Reported measurements

BaPd2 (MgCu2 type, Fd-3m, Z = 8) by measurement -> unit cell volume 500 Å³
Bi4TeS2 (joseite A, R-3m, hexagonal axes, 21 atoms per cell) by measurement -> unit cell volume 622.1 Å³
NiH14C6N6Cl2 (Pbca, 116 atoms per cell, 293 K, diffraction) by measurement -> unit cell volume 1133 Å³
EuAg (Pnma, Z = 4, diffraction) by measurement -> unit cell volume 239.6 Å³
NbB2 (AlB2 type (C32), P6/mmm, Z = 1, ideal composition, X-ray diffraction) by measurement -> unit cell volume 27.29 Å³
HfI4 (C2/c, 40 atoms per cell, diffraction) by measurement -> unit cell volume 1609 Å³
Hg2Cu2F6S (pyrochlore, Fd-3m, Z = 8) by measurement -> unit cell volume 1237 Å³
H10PtC4N2Cl2O2 (P-1, 21 atoms per cell, 100 K, diffraction) by measurement -> unit cell volume 229.6 Å³
CeSiIr2 (I41/amd, Z = 8, 293 K, diffraction) by measurement -> unit cell volume 586.5 Å³
EuMnAsF (P4/nmm, 8 atoms per cell, 293 K, diffraction) by measurement -> unit cell volume 154.4 Å³
Gd3Ga5O12 (Ia-3d, 160 atoms per cell, diffraction) by measurement -> unit cell volume 1899 Å³
K3Cu11Te16 (Imma, 120 atoms per cell, diffraction) by measurement -> unit cell volume 3220 Å³
Tb3Si2S8I (C2/c, 56 atoms per cell, diffraction) by measurement -> unit cell volume 1253 Å³
Tm2O2S (La2O3 type, P-3m1, Z = 1) by measurement -> unit cell volume 79.5 Å³
Zr9Ni11 (I4/m, Z = 2, XRD) by measurement -> unit cell volume 645.2 Å³
Gd3Ga5O12 (garnet, Ia-3d, Z = 8, single crystal, Czochralski-grown, slightly contaminated during growth) by measurement -> unit cell volume 1899 Å³